Simulation summary

AlB2-type MgB2 [P6/mmm] by vdW-DF3-opt2 -> compression modulus 150 GPa [lab value: bulk modulus = 143.9 GPa (ceramic, resonant ultrasound spectroscopy)]
MnFe3PtCo [Pmm2] by PET-OMat-S (machine-learned potential) -> compression modulus 25 GPa
TiTa3Al2C2 [P3m1] by r2SCAN -> compression modulus 192 GPa
CaIrZnSn [Amm2] by r2SCAN -> compression modulus 68 GPa
KLiTe [P-6m2] by PBEsol -> compression modulus 19 GPa
SmPd2Si [Pnma] by r2SCAN -> compression modulus 130 GPa
Nb2GaC [R3m] by r2SCAN -> compression modulus 189 GPa
anticotunnite Li2O by r2SCAN -> compression modulus 81 GPa [lab value: bulk modulus = 188 GPa (anti-cottunite)]
Bi4Ge3O12 [I-43d] by r2SCAN+rVV10 -> compression modulus 64 GPa
Sc2MgAu4In [R-3m] by r2SCAN -> compression modulus 110 GPa
Zn3STeSe [Cc] by PET-OMAD-S (machine-learned potential) -> compression modulus 61 GPa
Na2BaCd4 [I4/mmm] by r2SCAN -> compression modulus 27 GPa